When monoclinic strontium metaniobate (SrNb2O6) is calculated with r2SCAN, quasi-harmonic to first order, at constant pressure, with the electrons' part, if any, the heat capacity at constant pressure at 300 K (r2SCAN) is 172.8 J/(mol K). In the lab, it shows a heat capacity of 170.2 J/(mol K) (298.15 K).
When cubic DyMg₂Zn (F4̄3m, no. 216) is calculated with r2SCAN, quasi-harmonic to first order, at constant pressure, with the electrons' part, if any, the heat capacity at constant pressure at 300 K (r2SCAN) is 97.6 J/(mol K).
When orthorhombic CaB₂C₆ (Fmm2, no. 42) is calculated with r2SCAN, quasi-harmonic to first order, at constant pressure, with the electrons' part, if any, the heat capacity at constant pressure at 300 K (r2SCAN) is 99.9 J/(mol K).
We ran r2SCAN, quasi-harmonic to first order, at constant pressure, with the electrons' part, if any on YCoC (P42/mmc) and found that its heat capacity at constant pressure at 300 K (r2SCAN) is 61.2 J/(mol K).
We ran r2SCAN, quasi-harmonic to first order, at constant pressure, with the electrons' part, if any on La2W3O12 (C2/c) and found that its heat capacity at constant pressure at 300 K (r2SCAN) is 321 J/(mol K).
We ran r2SCAN, quasi-harmonic to first order, at constant pressure, with the electrons' part, if any on hexagonal BaSn₃O₄ (P6̄2c, no. 190) and found that its heat capacity at constant pressure at 300 K (r2SCAN) is 173.6 J/(mol K).
We ran r2SCAN, quasi-harmonic to first order, at constant pressure, with the electrons' part, if any on tetragonal Ti₂Pt (I4/mmm, no. 139) and found that its heat capacity at constant pressure at 300 K (r2SCAN) is 72.0 J/(mol K).
We ran r2SCAN, quasi-harmonic to first order, at constant pressure, with the electrons' part, if any on monoclinic PdGeO₄ (P2/m, no. 10) and found that its heat capacity at constant pressure at 300 K (r2SCAN) is 106.2 J/(mol K).
We ran r2SCAN, quasi-harmonic to first order, at constant pressure, with the electrons' part, if any on β-strontium orthosilicate (Sr2SiO4) and found that its heat capacity at constant pressure at 300 K (r2SCAN) is 133.0 J/(mol K). As measured, Sr2SiO4 (P21/c) has a heat capacity of 134.3 J/(mol K) (298.15 K, evaluated compilation).
When rhombohedral magnesium hafnate (MgHfO3) (R3c, no. 161) is calculated with r2SCAN, quasi-harmonic to first order, at constant pressure, with the electrons' part, if any, the heat capacity at constant pressure at 300 K (r2SCAN) is 96.0 J/(mol K).
When Bi3Al5O12 (Ia-3d) is calculated with r2SCAN, quasi-harmonic to first order, at constant pressure, with the electrons' part, if any, the heat capacity at constant pressure at 300 K (r2SCAN) is 376 J/(mol K).
When orthorhombic Y₂GeP (Cmcm, no. 63) is calculated with r2SCAN, quasi-harmonic to first order, at constant pressure, with the electrons' part, if any, the heat capacity at constant pressure at 300 K (r2SCAN) is 95.6 J/(mol K).